DFT results

compound; space group; system; expt.; theory; remark; volume [Å³ per atom]
SrLaGa; Pnma; -; -; r2SCAN meta-GGA; -; 33.0
MnPd11; Immm, no. 71; -; -; DFT (PBEsol); not the ground state; 14.5
Ni2Co3O8; P-1, no. 2; -; -; r2SCAN+U; -; 9.4
Au2MoO6; P42/mnm; -; -; r2SCAN meta-GGA; -; 12.8
In3GaP4; R-3m, no. 166; -; -; DFT (PBEsol); -; 19.3
Al2B2P3As; P3m1; -; -; r2SCAN meta-GGA; -; 16.5
4Hb-TaS2; -; -3% axial strain in the [1-100] direction; unstrained TaS2 (Fmm2): volume 35.06 Å³/atom (diffraction); rev-vdW-DF2; -; 18.7
SrVO3; P4/mbm, no. 127; -; SrVO3 (Pm-3m): volume 11.33 Å³/atom (diffraction); r2SCAN+U; -; 11.5
Ag2WS4; I-42m, no. 121; -; -; r2SCAN meta-GGA; -; 25.5
TiPoO4; Pnc2, no. 30; -; -; r2SCANh; -; 12.5
TaV2Al; P4/mmm, no. 123; -; -; r2SCAN meta-GGA; -; 15.5
KAgSiAs2; Cmme; -; -; r2SCAN+rVV10; -; 26.9
Hf6CO; P-31c; -; -; r2SCAN meta-GGA; -; 17.7
LiLu2NbO6; P21/c, no. 14; -1.6% biaxial strain parallel to (010); -; DFT (PBEsol); -; 11.2
K2LiInAs2; Cmce, no. 64; -; volume 26.55 Å³/atom (diffraction); PET-MAD-S 1.6 (machine-learned potential); -; 26.7
Ti4CBi2N; P-3m1, no. 164; -; -; r2SCAN meta-GGA; -; 15.7
Mg4SnZnO6; P-3m1, no. 164; -; -; SevenNet-0+D3(BJ) (machine-learned potential); -; 10.4
RuPtCuAl; F-43m; -; -; r2SCAN meta-GGA; -; 13.3
Ni3PdIn8; Pm-3m, no. 221; -; -; r2SCAN meta-GGA; -; 20.1
Ac6NpO12; R-3, no. 148; -; -; r2SCAN meta-GGA; -; 18.2
Ba2ZnBi2; Ibam, no. 72; +2.4% axial strain in the [010] direction; unstrained Ba2ZnBi2 (Ibam): volume 36.96 Å³/atom (200 K, diffraction); MACE-MPA-0 (machine-learned potential); -; 39.1
Al3SbTe6; P-31c; -; -; r2SCAN+rVV10; -; 42.0
NiHfF6; Fm-3m, no. 225; -; -; r2SCAN+U; -; 15.9
CdAg6Al; P-6m2; -; -; r2SCAN meta-GGA; -; 17.3